First-principles data

Task: estimate the HSEsol result for LaFe4Sb12 in Im-3.
Answer: formation energy per atom -0.1 eV/atom

Q: What does r2SCAN+rVV10 give for TiMo2NbTe8 in No. 25?
A: The formation energy per atom is -0.4 eV/atom.

Q: What does DFT (r2SCAN) give for BaP2 in No. 14?
A: The formation energy per atom is -1.0 eV/atom.

Q: What does MACE-MPA-0+D3(BJ) (machine-learned potential) give for SnIBr2 in C2/m?
A: The formation energy per atom is -0.8 eV/atom.

Q: What does DFT (r2SCAN) give for K3SmTb2O6 in No. 12?
A: The formation energy per atom is -3.0 eV/atom.

Task: estimate the DFT-LDA result for GaAlSb2 in No. 8 (remark: doubtful: it includes the strain energy of another functional's geometry).
Answer: formation energy per atom -0.1 eV/atom

Task: estimate the r2SCAN+U result for LaCuZnFeO6 in No. 7.
Answer: formation energy per atom -1.8 eV/atom

Q: What does r2SCAN+rVV10 give for CaSc2TiO6 in No. 148?
A: The formation energy per atom is -3.6 eV/atom.

Task: estimate the DFT (r2SCAN) result for Li3NdBi2 in No. 164.
Answer: formation energy per atom -0.8 eV/atom

Q: What does BEEF-vdW give for C15 YbAl2?
A: The formation energy per atom is -0.4 eV/atom.

Task: estimate the DFT-LDA result for KScS2 in No. 164.
Answer: formation energy per atom -2.1 eV/atom

Measurements on MgV2O6 (C2/m) find a formation enthalpy of -2200 kJ/mol (298 K, Kubaschewski's thermochemical tables).
Q: What does DFT (PBEsol) give for brannerite-type MgV2O6?
A: The formation energy per atom is -2.5 eV/atom.

Q: What does rVV10 give for HfMoSe4 in No. 8?
A: The formation energy per atom is -0.8 eV/atom.

Q: What does r2SCAN+rVV10 give for PdTcI6 in No. 12?
A: The formation energy per atom is -0.2 eV/atom.

Q: What does r2SCAN+rVV10 give for C12H10Cd2N16 in No. 2?
A: The formation energy per atom is 0.2 eV/atom.

Task: estimate the DFT (r2SCAN) result for InAlS3 in No. 169.
Answer: formation energy per atom -1.0 eV/atom

Q: What does mBEEF give for MgPb4S5 in No. 160?
A: The formation energy per atom is -0.6 eV/atom.

Task: estimate the DFT (r2SCAN) result for Nb5N2 in No. 149.
Answer: formation energy per atom -0.9 eV/atom

Q: What does r2SCAN+rVV10 give for C14H18N2O4S in No. 2?
A: The formation energy per atom is -0.2 eV/atom.

Task: estimate the r2SCANh result for K2W2O7 in No. 14.
Answer: formation energy per atom -2.4 eV/atom

Task: estimate the r2SCAN+rVV10 result for Cd2SnCuS4 in No. 44.
Answer: formation energy per atom -0.3 eV/atom

Task: estimate the DFT (r2SCAN) result for Cu2U3Se7 in No. 173.
Answer: formation energy per atom -1.3 eV/atom

Task: estimate the hybrid DFT (HSE06) result for Mg3FeO4 in No. 221.
Answer: formation energy per atom -2.5 eV/atom

Task: estimate the r2SCAN+rVV10 result for Sr2AuIn3 in Cm.
Answer: formation energy per atom -0.7 eV/atom

Q: What does rVV10 give for SrScPd2Al in No. 119?
A: The formation energy per atom is -0.7 eV/atom.

Task: estimate the r2SCAN+U result for pyrochlore Mn2In2O7.
Answer: formation energy per atom -1.9 eV/atom

Q: What does DFT (r2SCAN) give for ZrTi2Mo in No. 123?
A: The formation energy per atom is 0.0 eV/atom.

Task: estimate the r2SCAN+rVV10 result for C12H8Br2N2O2 in P21/c.
Answer: formation energy per atom 0.1 eV/atom

Experiment gives SnF2 (C2/c) a formation enthalpy of -648.5 kJ/mol (298.15 K).
Q: What does DFT (r2SCAN) give for SnF2 in No. 136?
A: The formation energy per atom is -2.2 eV/atom.

Q: What does DFT (r2SCAN) give for CdCr2Te4 in Fd-3m?
A: The formation energy per atom is -0.5 eV/atom.

Task: estimate the DFT-LDA result for Hf4NiP in No. 124 (remark: doubtful: it includes the strain energy of another functional's geometry).
Answer: formation energy per atom -0.7 eV/atom

Task: estimate the DFT (r2SCAN) result for La6ZnGa5 in No. 71.
Answer: formation energy per atom -0.6 eV/atom